DFT results

According to r2SCAN, Ca1 N2 Rh2 Sr1 (P-4m2) has an elastic stiffness constant C11 of 343 GPa, an elastic stiffness constant C12 of 54.7 GPa, an elastic stiffness constant C13 of 60.0 GPa, an elastic stiffness constant C33 of 102 GPa, an elastic stiffness constant C44 of 36.2 GPa and an elastic stiffness constant C66 of 29.6 GPa.
According to r²SCAN+rVV10, karrooite (MgTi2O5) (Cmcm) has a modulus of rigidity of 79 GPa and an elastic modulus (E) of 208 GPa. In the lab, it shows a Young's modulus of 241 GPa (polycrystal).
At the r2SCAN level, Nb1 Sb1 Ti2 (P4/mmm) shows a Ti–Nb nearest-neighbor distance of 2.86 Å and a Ti–Sb nearest-neighbor distance of 2.90 Å.
According to r2SCAN, PbMgNpO6 (P-31c) has a neptunium 5f occupation number per atom of 3.6, a VBM-referenced center of mass of the occupied Np 5f partial DOS of -1.65 eV, an oxygen 2p occupation number per atom of 4.7 and a VBM-referenced center of mass of the occupied O 2p partial DOS of -2.56 eV.
At the r²SCAN+rVV10 level, Al–Si–Li–Sr–O glass (21.3 at.% Al, 11.2 at.% Si, 4.4 at.% Li, 3.2 at.% Sr and 59.8 at.% O) (remark: a learned potential made the glass; this method failed its lab check; its conductivities tend to be low) shows a κAF at room temperature of 1.03 W/(m K) and a Dth at room temperature of 0.482 mm²/s.
According to r2SCAN, Co6 Mo1 Ta1 (P-6m2) has a ρλ figure of merit along the worst transport axis of 21.3 ×10⁻¹⁶ Ω m².
At the r2SCAN level, hcp La (P63/mmc) (remark: metallic, and in good metals electrons carry most of the heat) shows a bulk-to-shear modulus ratio of 1.64, a longitudinal sound velocity of 2.58 km/s, a shear wave velocity of 1.50 km/s, a Debye sound velocity vD of 1.66 km/s, a TD of 146 K and a minimum lattice thermal conductivity of 0.27 W/(m K). In experiments on La (dhcp, P63/mmc), the Debye temperature is 142 K. In experiments on La (hexagonal, P63/mmc), the longitudinal speed of sound is 2770 m/s (293 K). In experiments on La (α, P63/mmc), the transverse speed of sound is 1540 m/s.
According to SevenNet-l3i5 (machine-learned potential), Al1 Cd4 Ga1 Pd2 (P-6m2) (+2.4% biaxial strain in the (0001) plane) has a mean atomic volume of 19 A^3/atom.
At the r²SCAN+SOC level, Sc2Sb (P4/nmm) shows a DOS within ~0.2 eV of EF of 0.851 states/eV per atom.
According to r²SCAN shifted to the HSE06 gap, Cd1 Ce1 O8 P2 (I-4m2) has an energy at which direct absorption first reaches 1 per micrometre of 3.13 eV, a theoretical absorption onset energy minus bandgap of 0.06 eV, an energy at which direct absorption first reaches 10 per micrometre of 3.23 eV, an optical absorption coefficient for vertical transitions at a wavelength of 589 nm of 0.00 per μm and a η_max of an ideal 0.5 μm thick solar cell (direct transitions only) of 3.2 %.
At the r2SCAN level, Au3 Ba4 In1 (Pmm2) shows a barium 5p occupation number per atom of 6.0, a centre of gravity of the occupied Ba 5p states with respect to the Fermi energy of -14.27 eV, a gold 5d occupation number per atom of 9.8, a centre of gravity of the occupied Au 5d states with respect to the Fermi energy of -4.53 eV, an indium 5s occupation number per atom of 1.7 and a centre of gravity of the occupied In 5s states with respect to the Fermi energy of -5.18 eV.
According to r²SCAN+rVV10, P3121 Se(10-10) on Fd-3m Si(100), fit 4 has a work per unit area to separate the interface into two free surfaces of 1.61 J m⁻², a shortest distance across the interface of 2.22 Å and an interface dipole potential of 0.468 eV.
According to r2SCAN, Ge10 Ni4 Yb5 (P4/mbm) has a Vzz at the Ni nucleus of -3.00 ×10²¹ V/m², a η of the EFG at Ni of 0.39, a magnitude of the Ni quadrupole coupling constant of 11.8 MHz and a maximum nickel nuclear quadrupole resonance (NQR) frequency of 6.02 MHz.
According to r²SCAN+rVV10, Bi1 Ca1 Li1 (Pnma) (at 600 K) has a κL along a in a single 100 nm grain of 1.2 W/(m K), a phonon thermal conductivity in the b direction inside one 100 nm grain of 1.3 W/(m K) and an intragranular κ_lat along the c axis (grain size 100 nm) of 0.99 W/(m K).
At the r²SCAN+rVV10 level, Ir1 P1 S3 Se1 (C2/m) shows an electron m* (∥ b) of 0.66 mₑ, a me* at 17° from a of 0.77 mₑ and an electron effective mass me* at 17° from the (001) normal of 2.3 mₑ.
At the HSE06 level, As1 Br1 Mg1 S2 (C2/m) shows a theoretical electronic band gap of 2.1 eV.
At the r2SCAN level, SrCaPt10 (Pmmm) shows a density of states at the Fermi level of 0.54 per eV per atom.
At the r2SCAN level, Co3 Cr1 P4 (Pm) shows a ρλ figure of merit along the worst transport axis of 100 ×10⁻¹⁶ Ω m².
According to r2SCAN, Co3 Ga16 Ho4 (P4/mmm) has a mean imaginary dielectric constant ε₂ due to interband transitions at wavelengths of 800 to 2500 nm of 36.
According to r2SCAN, Mg1 Pt4 Zn3 (I4/mmm) has an elastic stiffness constant C11 of 259 GPa, an elastic stiffness constant C12 of 141 GPa, an elastic stiffness constant C13 of 151 GPa, an elastic stiffness constant C33 of 216 GPa, an elastic stiffness constant C44 of 86.7 GPa and an elastic stiffness constant C66 of 110 GPa.
At the r2SCAN level, CaRhAu (Imma) shows a ratio of absorption cross-section to particle volume for a small sphere suspended in water at wavelengths of 400 to 700 nm of 21 μm²/μm³ and a ratio of absorption cross-section to particle volume for a small sphere suspended in water at wavelengths of 700 to 1350 nm of 4.3 μm²/μm³.
At the r²SCAN+rVV10 shifted to the HSE06 gap level, Ba1 Ga2 S6 Sn1 (C2/c) shows a theoretical absorption onset energy minus bandgap of 0.07 eV, an energy at which direct absorption first reaches 10 per micrometre of 2.83 eV, an optical absorption coefficient for vertical transitions at a wavelength of 589 nm of 3.4 per μm and a η_max of an ideal 0.5 μm thick solar cell (direct transitions only) of 29.0 %.
According to r2SCAN, F7 K2 Te1 (C2/c) has a hole eff. mass (b direction) of 6.0 mₑ and a hole effective mass mh* at 2° from [100] of 23 mₑ.
At the MACE-MPA-0 (machine-learned potential) level, Cl3 Mo1 (R-3c) shows a min. optical phonon freq. at Γ (imag. as negative) of 101.3 1/cm.
According to r2SCAN, fcc ScH2 has a Sc–H nearest-neighbor distance of 2.06 Å.
According to r2SCAN, Ti2GeSiO8 (I-4) has a mean atomic volume of 9 A^3/atom.
According to r2SCAN, Sr2SiO4 (Fddd) has an elastic stiffness constant C11 of 165 GPa, an elastic stiffness constant C12 of 52.1 GPa, an elastic stiffness constant C13 of 63.3 GPa, an elastic stiffness constant C22 of 143 GPa, an elastic stiffness constant C23 of 41.9 GPa and an elastic stiffness constant C33 of 223 GPa.
According to PBEsol, Ge2 Nb1 Ti1 (P2/m) (on the lattice of HfTiGe2) has an intrinsic resistivity at 300 K of 43 μΩ·cm.
At the r²SCAN+rVV10 level, NaFeCl14 (P1) shows a Vzz at the Na nucleus of -0.62 ×10²¹ V/m², a η of the EFG at Na of 0.09, a magnitude of the Na quadrupole coupling constant of 1.57 MHz, a maximum sodium nuclear quadrupole resonance (NQR) frequency of 0.786 MHz, a Vzz at the Fe nucleus of 3.09 ×10²¹ V/m² and a η of the EFG at Fe of 0.62.
According to optPBE-vdW, KAlSe2 (I4/mcm) (remark: without LO-TO splitting) has a highest Γ-point phonon frequency of 388 1/cm.
According to r2SCAN, Pd5 Se1 Zn1 (P4/mmm) has a mean imaginary dielectric constant ε₂ due to interband transitions at wavelengths of 800 to 2500 nm of 49.
According to r2SCAN, Pr(HCO2)3 (R3m) has an O c-axis RMS displacement at 298 K of 0.104 Å and a root-mean-square displacement of oxygen perpendicular to the c axis at 298 K of 0.125 Å.